{"compound": "SnIn₄ZrMg₂", "space_group": "I4/mmm", "method": "DFT-r2SCAN", "⟨q_Bader⟩(Mg) [e]": 1.46, "⟨q_Bader⟩(Zr) [e]": 0.77, "⟨q_Bader⟩(In) [e]": -0.80, "⟨q_Bader⟩(Sn) [e]": -0.48}
{"compound": "WSi₂/Si(100), with Ca segregated at the interface", "method": "r2SCAN with HSE06 band edges", "remark": "this method failed its lab check", "n-type Schottky barrier height [eV]": 0.32, "p-type Schottky barrier height [eV]": 0.80}
{"compound": "bismite (Bi₂O₃)", "measured": "volume = 16.51 Å³/atom (diffraction)", "method": "revTPSS", "volume [Å3/atom]": 16.4}
{"compound": "hcp Ni", "system": "(10-11) surface plane", "measured": "Ni (Fm-3m): mean surface energy = 2.385 J/m² (high temperature, printed temperature unit doubtful)", "method": "DFT-r2SCAN", "E_surf [J/m2]": 2.21}
{"compound": "a-Zr₀.₇₅Al₀.₁₃Si₀.₁₂O₁.₉₃₅", "method": "r2SCAN+rVV10", "remark": "a learned potential made the glass", "site-averaged Al Born charge [e]": 3.03, "site-averaged O Born charge [e]": -2.38, "site-averaged Si Born charge [e]": 3.56, "site-averaged Zr Born charge [e]": 5.02}
{"compound": "SnCd₂GeP₄", "space_group": "I-4", "system": "In_Cd, crystallographic site 2a located at 0, 0, 0", "method": "DFT-HSE06", "remark": "further charges may be stable", "(+/0) charge transition level above the VBM [eV]": 1.40, "(+/0) charge transition level below the CBM [eV]": 0.00}
{"compound": "BiInZr₄N₂", "space_group": "P-6m2", "method": "DFT-r2SCAN", "abs. cross section per particle volume (small sphere in water, 400–700 nm) [μm²/μm³]": 16, "abs. cross section per particle volume (small sphere in water, 700–1350 nm) [μm²/μm³]": 5.1}
{"compound": "InCu₂Te₃", "space_group": "Cc", "method": "r2SCAN+rVV10", "remark": "metallic, and in good metals electrons carry most of the heat", "Pugh ratio (K/G)": 3.27, "v_l [km/s]": 3.57, "transverse speed of sound [km/s]": 1.66, "mean sound velocity v_m [km/s]": 1.87, "Θ_D [K]": 184, "κ_ph,min [W/(m K)]": 0.42}
{"compound": "InKTe₂", "space_group": "I4/mcm", "system": "for T = 300 K", "method": "r2SCAN+rVV10", "median v_g of heat-carrying phonons along the direction of lowest κ [km/s]": 1.1, "τ_median of heat carriers along the axis of smallest κ [ps]": 25}
{"compound": "Sn₂Zr", "space_group": "Fddd", "system": "(0 0 1) surface plane", "method": "DFT-r2SCAN", "E_surf [J/m2]": 1.31}
{"compound": "wurtzite ZnO", "space_group": "P63mc", "system": "vacancy of O next to interstitial H", "method": "DFT-r2SCAN", "pair binding energy (V_O²⁺ + Hᵢ⁺ -> (V_O–Hᵢ)³⁺, energy cost of separating the pair) [eV]": -0.63}
{"compound": "AgGeSeS₂", "space_group": "C2/m", "method": "r2SCAN+rVV10", "C44 [GPa]": 19.5, "C55 [GPa]": 8.2, "C66 [GPa]": 7.8, "C15 [GPa]": 2.5, "C25 [GPa]": 3.6, "C35 [GPa]": -0.2}
{"compound": "PtNb₆Ge", "space_group": "Pm-3", "method": "DFT-r2SCAN", "unscreened Drude plasma frequency ħω_p [eV]": 3.11, "first (lowest) plasmon energy [eV]": 20.76, "Q_LSP (−ε′/ε″) at 633 nm": 0.23, "solar-weighted absorptance of an optically thick sample [%]": 34, "T_vis of a 10 nm film [%]": 14, "mean imaginary part of the interband dielectric function from 800 to 2500 nm": 61}
{"compound": "C15H11NOS2", "space_group": "P-1", "method": "r2SCAN + spin-orbit coupling", "valence-band spin-splitting energy [meV]": 0.00, "valence-band spin-splitting coefficient α [eV Å]": 0.00, "CB spin splitting [meV]": 0.00, "conduction-band spin-splitting coefficient α [eV Å]": 0.00}
{"compound": "CrMnSr₂O₆", "space_group": "Fm-3m", "method": "r2SCAN+U", "Mn local moment [μ_B]": 2.47, "Cr local moment [μ_B]": -1.75, "O local moment [μ_B]": 0.04}
{"compound": "AlCs₆Sb₃", "space_group": "P2₁/m", "method": "r2SCAN+rVV10", "Sb a-axis RMS displacement at 298 K [angstrom]": 0.143, "b-axis RMS displacement of Sb at 298 K [angstrom]": 0.160, "Sb c-axis RMS displacement at 298 K [angstrom]": 0.138}
{"compound": "Mg(HF2)2", "space_group": "Fddd", "method": "r2SCAN shifted to the HSE06 gap", "refractive index n (λ → ∞)": 1.40, "optical dielectric constant": 1.95, "RI at 589 nm": 1.40, "long-wavelength refractive-index anisotropy": 0.067, "Δn(589 nm)": 0.068, "constringence": 140}
{"compound": "fluorite-type SrCl2", "space_group": "Fm-3m", "system": "+1.2% biaxial strain in the (111) plane", "measured": "unstrained SrCl2 (C1 (fluorite or antifluorite type), Fm-3m): a = 6.98 Å; unstrained SrCl2 (fluorite, Fm-3m): density = 3.052 g/cm³ (300 K, X-ray density)", "method": "DFT-r2SCAN", "unit cell dimension a [angstrom]": 7.017, "density [g cm⁻³]": 3.049, "mean nearest-neighbor separation [angstrom]": 3.004, "distance from chlorine to the closest atom in its first coordination shell [angstrom]": 3.004, "maximum distance from Cl to its first-shell neighbors [angstrom]": 3.050, "strain along the (111) plane normal [%]": -1.413}
{"compound": "Cu₂MgSiSTe₃", "space_group": "Cm", "method": "DFT (LDA)", "remark": "doubtful", "electron band mass [m0]": 0.16}
{"compound": "4H-SiC channel with an a-Si₀.₉B₀.₁O₁.₉₅ dielectric", "method": "r2SCAN with hybrid band edges", "remark": "a learned potential made the glass", "valence band offset (barrier for holes) [eV]": 3.745}
{"compound": "Zn₂Ni₂Nb", "space_group": "Cmmm", "method": "DFT-r2SCAN", "ħω_p [eV]": 5.33, "√⟨v_F²⟩ [×10⁵ m/s]": 5.17, "ρλ [×10⁻¹⁶ Ω m²]": 9.69, "lowest plasma frequency ω_p [eV]": 4.83, "largest principal value of ω_p [eV]": 5.72, "ρλ along the most favorable axis [×10⁻¹⁶ Ω m²]": 8.06}
{"compound": "double perovskite UCaSr₂O₆", "system": "conduction electrons", "method": "r2SCAN + spin-orbit coupling", "remark": "The electrons are so heavy that they may hop rather than move in bands, which the calculation assumes", "max. power factor/τ (T = 300 K) [×10¹⁰ W/(m K² s)]": 0.36, "max. power factor/τ (T = 600 K) [×10¹⁰ W/(m K² s)]": 0.19, "max. power factor/τ (T = 900 K) [×10¹⁰ W/(m K² s)]": 0.13}
{"compound": "Zn₅Hg₃S₅Se₃", "space_group": "P3m1", "system": "(0001) biaxial strain, ε = +1.2%", "method": "Stillinger-Weber (force field)", "volume [Å3/atom]": 23.0}
{"compound": "V₂HfS₄Se₂", "space_group": "P-3m1", "method": "DFT (LDA)", "net magnetic moment μ [Bohr magnetons per atom]": 0.13}